composition & method & unit cell volume \\
\hline
CaPo (Fm-3m, Z = 4) & experiment & 275.9 Å³, or 34.49 Å³ per atom \\
TiZn2O4 (inverse spinel, Fd-3m, 56 atoms per cell) & experiment & 602.3 Å³, or 10.76 Å³ per atom \\